DFT results

According to r2SCAN, LiN₃ in C2/m has a specific heat capacity at constant volume cV (T = 298 K) of 1.39 J g⁻¹ K⁻¹.
At the r2SCAN level, KAuF₅ in P-1 shows a mean atomic volume of 16.5 Å³/atom.
At the PBEsol level, Sr2MgAl3 in Cm shows a mean atomic volume of 26.0 Å³/atom. As measured, Sr2MgAl3 (P63/mmc) has a volume of 29.69 Å³/atom (293 K, diffraction).
At the r2SCAN level, NiRh₂Se₂ in Ibam shows a ΔHf of -0.27 eV per atom.
According to r2SCAN, ScInIrO₆ in P-31c has an average second-order on-site IFC of Sc atoms of 227 N/m, an average second-order on-site IFC of In atoms of 191 N/m, an average second-order on-site IFC of Ir atoms of 731 N/m and an average second-order on-site IFC of O atoms of 215 N/m.
According to r2SCAN, Ba2PbIrO6 in C2/m has a separation of the two highest valence bands in the VBM spin channel of 0.01 eV.
According to PBEsol, Ag₂HgSiS₂Se₂ in C2 (remark: without LO-TO splitting) has a maximum zone-center phonon frequency (no LO-TO splitting) of 490 cm⁻¹.
According to r2SCAN, Na₄Y₃ScO₈ in R-3m has a hull distance of 26 meV/atom, an energy of cohesion of 5.76 eV per atom and a density of 4.16 g cm⁻³.
At the HSE06 level, HgPdF₅ in C2/c shows a magnitude of the largest Pd magnetic moment within atomic spheres of 0.59 μB.
At the r2SCAN+rVV10 level, the rock-salt NbN(100)/cubic ZnTe(100) interface (remark: this method failed a lab check: work of separation) shows a W_sep of 0.957 J/m^2.
At the HSE06 + SOC level, free carriers (electrons) in PbB₄O₇ in Pmn2₁ shows a S at carrier concentration 1e+18 cm⁻³ and T = 900 K of -621 μV K⁻¹, a S at carrier concentration 1e+19 cm⁻³ and T = 900 K of -424 μV K⁻¹, a S at carrier concentration 1e+20 cm⁻³ and T = 900 K of -232 μV K⁻¹ and a S at carrier concentration 1e+21 cm⁻³ and T = 900 K of -75 μV K⁻¹.
At the r2SCAN + SOC level, Rb₃CaMn₂Br₉ in P-3m1 shows a MCA constant of -0.0048 MJ/m³ and a magnetocrystalline energy of -0.0072 meV per magnetic atom.
At the HSE06 level, indium incorporated on the zinc sublattice in Sc₃ZnN₂ in P6₃/mmc (1/8 substitution) shows a ΔE_sub of -0.91 eV.
At the rVV10 level, Ag₂TcI₆ in R-3 shows a mean atomic volume of 32.5 Å³/atom.
At the r2SCAN level, Sr₂RhAg₂ in C2/m shows an average Bader volume per Sr atom of 21.2 Å3, an average Bader volume per Rh atom of 27.6 Å3 and an average Bader volume per Ag atom of 30.8 Å3.
At the r2SCAN level, Ti2Pt9Ge in P4/mmm shows a zz component of the Ti electric-field-gradient tensor in its principal axis system of 0.14 ×10²¹ V/m², an EFG asymmetry (Ti) of 0.00, a modulus of the titanium nuclear quadrupole coupling e²Qq/h of 0.830 MHz, a Ti NQR frequency ν_NQR (highest line) of 0.178 MHz, a zz component of the Ge electric-field-gradient tensor in its principal axis system of 1.59 ×10²¹ V/m² and an EFG asymmetry (Ge) of 0.00.
According to r2SCAN, Ti₃Ni₄Sb₄ in I-42m has a ΔHf of -0.63 eV per atom.
At the r2SCAN+rVV10 level, YO(NO3) in Aem2 shows an electron effective mass along the b axis of 2.7 m_e, a me* along c of 4.1 m_e and an electron effective mass along a of 8.1 m_e.
According to r2SCAN+rVV10, YZrSe₃ in C2 has a K0 of 56 GPa.
According to r2SCAN+D3(BJ), ordered GaSe₀.₅S₀.₅ in R3m has a theoretical bandgap of 1.66 eV.
According to HSE03, SrCuSn in P6₃/mmc has a density of states within about 0.2 eV of the Fermi energy of 0.648 states/eV per atom.
At the HSE06 level, Tl2CaIrO6 in P21/c shows a magnitude of the largest Ir magnetic moment within atomic spheres of 0.53 μB.
According to r2SCAN+rVV10, Ca₂BiF in P2₁/c has a shear modulus of 24.8 GPa, an E of 62.6 GPa, a Poisson ratio of 0.26, a density of 4.93 g cm⁻³, a modulus of hydrostatic compression of 42.7 GPa and an AU of 0.56.
At the r2SCAN+rVV10 level, Cs₃BaHg₂Cl₉ in P-3m1 shows an average Bader charge of Cs of 0.89 e, an average Bader charge of Ba of 1.58 e, an average Bader charge of Hg of 0.97 e and an average Bader charge of Cl of -0.69 e.